1. Au2 Ba3 Sn7 (Cmmm, orthorhombic): r2SCAN energy above hull 83 meV/atom, cohesive energy 3.53 eV/atom, states at Fermi level 0.42 per eV per atom, unenhanced Sommerfeld coefficient 11.9 mJ/(mol K²), density 7.56 g/cm³, formation energy with spin-orbit coupling -0.555 eV/atom
2. Fe1 Ge1 Ir1 Ru1 (F-43m, cubic): r2SCAN energy above hull 44 meV/atom, cohesive energy 5.70 eV/atom, states at Fermi level 0.54 per eV per atom, unenhanced Sommerfeld coefficient 5.08 mJ/(mol K²), density 12.95 g/cm³, formation energy with spin-orbit coupling -0.195 eV/atom
3. S3 Se1 Si2 (C2, monoclinic): PET-OMAD-S (machine-learned potential) mean linear thermal expansion coefficient at 300 K 18.11 10⁻⁶/K, mean Grüneisen parameter at 300 K 0.821, heat capacity at constant pressure at 300 K 127.50 J/(mol K), entropy at 298.15 K 160.44 J/(mol K)
4. Co3 Ir1 Si4 (R3, rhombohedral): PBEsol+DMFT electronic heat capacity coefficient γ 3.432 mJ/(mol K²)
5. In2 Ir1 O5 (C2/m, monoclinic): PET-MAD, harmonic, on a structure that the potential relaxed and DFT didn't ratio of the lowest phonon gap's upper edge to its lower (1 if there is no gap) by a learned potential 1, zero-point energy by a learned potential 64.9 meV per atom, vibrational entropy at 298 K by a learned potential 159.2 J/(mol K)
6. Ag3ZrBr8 (R-3m): r2SCAN+rVV10 energy above hull 27 meV/atom, cohesive energy 3.14 eV/atom, states at Fermi level 0.56 per eV per atom, unenhanced Sommerfeld coefficient 15.8 mJ/(mol K²), density 5.14 g/cm³
7. Am1 O10 Pa4 (R-3m, rhombohedral): r2SCAN energy above hull 21 meV/atom, cohesive energy 7.57 eV/atom, states at Fermi level 0.50 per eV per atom, unenhanced Sommerfeld coefficient 17.5 mJ/(mol K²), density 10.81 g/cm³, formation energy with spin-orbit coupling -3.845 eV/atom
8. dimolybdenum carbide (Mo2C) (I4/mcm, tetragonal): PBEsol+DMFT electronic heat capacity coefficient γ 5.160 mJ/(mol K²) [observed: Mo2C (Pbcn): Sommerfeld coefficient 5.61 mJ/(mol K²) (at a low temperature, from the heat capacity, on a polycrystal)]
9. Mo1 Nb1 P4 Ta2 (P3m1, trigonal): PBEsol+DMFT electronic heat capacity coefficient γ 6.376 mJ/(mol K²)
10. BaLaCuO4 (I4mm): PBEsol+DMFT electronic heat capacity coefficient γ 5.894 mJ/(mol K²)
11. Ge3 Ni4 Si1 (P2_1/m, monoclinic): r2SCAN isochoric heat capacity (50 K) 36.0 J/(mol K), isochoric heat capacity (100 K) 105.6 J/(mol K), isochoric heat capacity (200 K) 165.6 J/(mol K), isochoric heat capacity (298 K) 182.4 J/(mol K), isochoric heat capacity (600 K) 195.2 J/(mol K), isochoric heat capacity (1000 K) 197.6 J/(mol K)
12. Al2 Au1 Ni3 (P4/mmm, tetragonal): r2SCAN energy above hull 45 meV/atom, cohesive energy 4.53 eV/atom, states at Fermi level 0.48 per eV per atom, unenhanced Sommerfeld coefficient 6.78 mJ/(mol K²), density 9.50 g/cm³, formation energy with spin-orbit coupling -0.445 eV/atom